DFT results

Q: What does r2SCAN+rVV10 give for Bi12PtIr15Sb5S15 in R3?
A: The bulk modulus B is 143 GPa.

Q: What does r²SCAN give for Ni3Pt2 in R-3m?
A: The bulk modulus B is 223 GPa.

Task: estimate the r²SCAN result for Mn2Co2NiRhAl2 in P-4m2.
Answer: bulk modulus B 181 GPa

Q: What does r²SCAN give for alpha-PbO2-type GeO2 in Pbcn?
A: The bulk modulus B is 263 GPa.
In experiments on it, the bulk modulus is 256 GPa (powder, diamond-anvil X-ray diffraction).

Q: What does r²SCAN give for CoPdGe in P-62m?
A: The bulk modulus B is 160 GPa.

Task: estimate the r²SCAN result for CoMn7 in Fm-3m (remark: not the ground state; doubtful).
Answer: bulk modulus B 309 GPa

Q: What does r2SCAN+rVV10 give for AgHg2AlTe4 in I-42m?
A: The bulk modulus B is 46 GPa.

Q: What does r²SCAN give for SrNi4In6 in I-42m?
A: The bulk modulus B is 87 GPa.

Task: estimate the GGA-PBEsol result for KPbF2Br in Cmcm.
Answer: bulk modulus B 27 GPa

Task: estimate the GGA-PBEsol result for AgPtSb in F-43m.
Answer: bulk modulus B 120 GPa

Q: What does r²SCAN give for AgC3O5N5 in P21/c?
A: The bulk modulus B is 12 GPa.

Q: What does r²SCAN give for Mg14AgIn in P4/mmm?
A: The bulk modulus B is 43 GPa.

Q: What does r²SCAN give for CoNiGa2 in P4/mmm?
A: The bulk modulus B is 179 GPa.

Q: What does r²SCAN give for Re4OsC in Pmm2?
A: The bulk modulus B is 411 GPa.

Task: estimate the r2SCAN+U result for GdBiTi2O7 in P21.
Answer: bulk modulus B 156 GPa

Task: estimate the r²SCAN result for Zr2NbB6 in P6/mmm.
Answer: bulk modulus B 259 GPa

Task: estimate the GGA-PBEsol result for W4MoC5 in P-6m2.
Answer: bulk modulus B 402 GPa

Q: What does r²SCAN give for Co2Ni8Ir in C2/m?
A: The bulk modulus B is 230 GPa.

Q: What does r²SCAN give for TiPt5Sb in P4/mmm?
A: The bulk modulus B is 199 GPa.

Q: What does r²SCAN give for VMnC in P4/mmm?
A: The bulk modulus B is 189 GPa.

Q: What does r2SCAN+rVV10 give for C12H9ClN4OS in P-1?
A: The bulk modulus B is 14 GPa.

Q: What does r²SCAN give for LaYCuGa in F-43m?
A: The bulk modulus B is 63 GPa.

Task: estimate the r²SCAN result for Sc5CuZn4 in P4/mmm.
Answer: bulk modulus B 85 GPa

Task: estimate the r2SCAN+U result for AgMnF6 in P-1.
Answer: bulk modulus B 34 GPa